1. brannerite-type CoV2O6: PBEsol+DMFT at 600 K, paramagnetic largest instantaneous local moment along one axis by DMFT 2.86 μB, paramagnet's largest lasting local moment along one axis by DMFT 2.82 μB, gap of the paramagnet by DMFT 2.16 eV
2. ordered Cd0.2Mg0.6Zn0.2S0.4Te0.6 [Cm], -2.4% biaxial (001) strain at constant perpendicular cell length: r²SCAN (remark: without LO-TO splitting) highest zone-center phonon frequency 370 cm⁻¹
3. Zr3TiCu2 [P4/mmm]: r²SCAN mean Bader basin volume (Zr) 18.4 Å³, mean Bader basin volume (Ti) 16.6 Å³, mean Bader basin volume (Cu) 19.0 Å³
4. SrNiZn11 [C2/m]: r²SCAN interband ε2 (3 eV) 14, interband ε2 (5 eV) 4.6
5. TaFeB4 (tantalum iron boride) [P6/mmm], neutral vacant Ta site, 24-atom simulation cell, with respect to the elemental phases: GGA-PBEsol formation energy 3.37 eV
6. LaFe2PN (100) surface [Cmcm], 5.6 Å slab: AM05 density of states within about 0.2 eV of the Fermi level 1.059 states/eV per atom
7. Rb2PdSe2 (rubidium palladium selenide) [Immm]: r²SCAN lowest optical phonon at the zone centre (negative if imaginary) 53.70 cm⁻¹, mean electronic relative permittivity 5.666, long-wavelength refractive index (mean over directions) 2.380
8. SrLa2In3 intermetallic [P4/mmm]: r²SCAN plasma frequency 3.41 eV, rms Fermi velocity 5.31 ×10⁵ m/s, resistivity times mean free path 25.8 ×10⁻¹⁶ Ω m², lowest plasma frequency 2.95 eV, highest plasma frequency 3.61 eV, resistivity times mean free path along best axis 21.8 ×10⁻¹⁶ Ω m²
9. Ba3WO6 [C2/m], Rb substituting for Ba (5-fold site), 1 in 12: r2SCAN+rVV10 net spin moment of the cell 0.985 μB, largest spin moment on one atom 0.126 μB
10. SiCl4 [I-43m], 1.5 GPa: HSE06+D3 calculated band gap 7.20 eV
11. Ti5Fe4Au intermetallic [P4/mmm]: MACE-MPA-0 (machine-learned potential) formation energy -0.39 eV per atom
12. YNiGe (yttrium nickel germanide) [Imm2]: r²SCAN mean Bader charge (Y) 1.67 e, mean Bader charge (Ni) -0.70 e, mean Bader charge (Ge) -0.96 e
13. W2CoRh [P1], P1 order with 67% unlike pairs: r2SCAN+rVV10 density of states within about 0.4 eV of the Fermi level 0.783 states/eV per atom
14. LiTi3N4 (lithium titanium nitride) [Cmmm]: r²SCAN bulk modulus 243 GPa
15. monoclinic HfO2 [P21/c], Lu on Hf's site next to Lu on Hf's site: HSE (remark: shallow levels aren't counted) lowest stable charge -2 e
16. CrPtAl intermetallic [P6_3/mmc]: r²SCAN (remark: not the ground state) density 10.23 g/cm³, mean distance to the nearest neighbour 2.580 Å, lattice constant a 4.324 Å, lattice constant c 5.492 Å, mean distance from the Cr site to its 14 nearest neighbours 2.834 Å
17. PbPdO2 [Imma]: r²SCAN volume 15.2 Å³ per atom [lab value: volume = 15.05 Å³/atom (diffraction)]
18. Sr2InRuO6 (strontium indium ruthenium oxide) [Fm-3m]: r2SCAN with spin–orbit coupling orbital moments (spins along c, O) 0.003 μB, orbital moments (spins along a, O) 0.003 μB
19. LuY15O24 (lutetium yttrium oxide) [C2]: HSE electronic permittivity 3.55, refractive index 1.89, birefringence 0.001, reflectance below the gap 0.094, electronic polarisability 65.3 Å³ per formula unit
20. PbZrO3(001) (Pbam) deposited on CaHI(001) (P4/nmm): r2SCAN+rVV10 work of separation 0.37 J/m², shortest distance across 3.34 Å, interface dipole 0.71 eV
21. Pr5Co2B6 (praseodymium cobalt boride) [R-3m]: r²SCAN nearest neighbours (B–B) 1.82 Å, nearest neighbours (Co–B) 2.11 Å, nearest neighbours (Pr–B) 2.77 Å, nearest neighbours (Pr–Co) 3.14 Å
22. LiCuPtO4 (lithium copper platinum oxide) [Imma]: r²SCAN volume 10.7 Å³ per atom
23. ullmannite-type IrSbS: QSGW calculated band gap 2.15 eV
24. Pr2SiO4(CN2) [P-1]: r²SCAN rms displacement at 298 K (Pr, a) 0.069 Å, rms displacement at 298 K (Pr, b) 0.074 Å, rms displacement at 298 K (Pr, c) 0.076 Å, rms displacement at 298 K (Si, a) 0.064 Å, rms displacement at 298 K (Si, b) 0.070 Å, rms displacement at 298 K (Si, c) 0.065 Å
25. V6Mo5Ge [Immm]: r²SCAN shear modulus 82.6 GPa, Young's modulus 221 GPa, Poisson ratio 0.34, density 8.35 g/cm³, hydrostatic bulk modulus 226 GPa, universal anisotropy index 0.20
26. La2YSnN (lanthanum yttrium tin nitride) [P4/mmm]: r2SCAN+rVV10 interband ε2 (0.5 eV) 3.6, interband ε2 (0.75 eV) 20, interband ε2 (1 eV) 29, interband ε2 (1.25 eV) 21, interband ε2 (1.5 eV) 12, interband ε2 (2 eV) 9.9
27. AgPS [Pnma]: r²SCAN density 4.55 g/cm³, energy above competing phases 35 meV/atom, cohesive energy 3.23 eV/atom
28. KGeH [P2_1/m], for T = 300 K: r2SCAN+rVV10 median free path (heat carriers) 19 nm, median speed (heat carriers) 2.1 km/s, median lifetime (heat carriers) 8.5 ps
29. Mn3WO6 [R-3]: r2SCAN+U net magnetic moment 0.00 μB per atom
30. CaGd2O4 (calcium gadolinium oxide) [Pnma], for T = 300 K: r²SCAN median free path (heat carriers) 7.1 nm, median speed (heat carriers) 2.4 km/s, median lifetime (heat carriers) 3.3 ps
31. Ga-1212 Sr2EuCu2GaO7: r²SCAN formation energy -2.24 eV per atom
32. GeBr2F10 [P2_1/c], mobile electrons: HSE06 with spin–orbit coupling Seebeck coefficient at 900 K (doping 1e+18 per cm³) -721 μV/K, Seebeck coefficient at 900 K (doping 1e+19 per cm³) -523 μV/K, Seebeck coefficient at 900 K (doping 1e+20 per cm³) -326 μV/K, Seebeck coefficient at 900 K (doping 1e+21 per cm³) -138 μV/K